{"formula": "sodium hydrogen selenide", "sg": "P2_1/m", "xc": "rev-vdW-DF2", "density [g/cc]": 2.96, "E_hull (compound itself excluded from the hull) [meV/atom]": -14}
{"formula": "vacancy-ordered double perovskite Cs2SnCl6", "sg": "Fm-3m", "case": "at 4.5 GPa", "xc": "GGA-PBEsol", "frequency of the lowest Γ-point optical mode (negative values denote imaginary frequencies) [cm^-1]": 66.20, "Tr(κL)/3 at 300 K [W/(m K)]": 1.350, "isotropic average of the lattice thermal conductivity tensor at 300 K in the absence of isotopic disorder [W/(m K)]": 1.361}
{"formula": "InBN2", "sg": "P-4m2", "xc": "PBE0", "theoretical bandgap [eV]": 2.76}
{"formula": "rhombohedral aluminium carbide", "sg": "R-3m", "case": "under uniaxial strain of +2.25% in the [0001] direction", "xc": "LDA", "ΔE vs. the undeformed cell [meV/atom]": 6.250, "uniaxial stress σ (positive in tension) [GPa]": 7.858}
{"formula": "PdPtSTe", "sg": "R3m", "case": "sheet, 1 layer", "xc": "r2SCAN+D3(BJ)", "cleavage energy Ecl [J/m²]": 0.83}
{"formula": "tetragonal germania", "case": "carriers: electrons", "xc": "a thermal average over PBEsol's bands (fitted to HSE06's)", "electron conductivity mass m*c from the HSE06 band structure [m_0]": 0.280}
{"formula": "Co2NiGa3", "sg": "Cmmm", "xc": "r²SCAN", "magnetic moment [Bohr magnetons per atom]": 0.27}
{"formula": "Be2C", "sg": "Fm-3m", "xc": "r²SCAN", "volume [Å³/atom]": 6.8, "measured": "volume = 6.77 Å³/atom (diffraction)"}
{"formula": "Sc2BeB2C", "sg": "P-6m2", "xc": "r²SCAN", "magnetic moment [Bohr magnetons per atom]": 0.00}
{"formula": "Ag2InSn", "sg": "P4/mmm", "xc": "PBE+SOC", "N(E) within ~0.2 eV of EF [states/eV per atom]": 0.340, "mean Fermi speed [10⁵ m/s]": 11.23}
{"formula": "Cd2ZnGe", "sg": "F-43m", "xc": "PBEsol+D3(BJ)", "N(E) within ~0.2 eV of EF [states/eV per atom]": 0.325, "mean Fermi speed [10⁵ m/s]": 9.632}
{"formula": "PmAgSb2", "sg": "P4/nmm", "xc": "r2SCAN+rVV10", "remark": "4f moments left out", "magnetic moment [Bohr magnetons per atom]": 0.00}